S's first ionization energy is 10.36 eV. What is the first ionization energy of K? It is 4.34 eV. Tc's first ionization energy is 7.12 eV. He has a first ionization energy of 24.59 eV. Zn has a first ionization energy of 9.39 eV. Tables give the first ionization energy of Mg as 7.65 eV.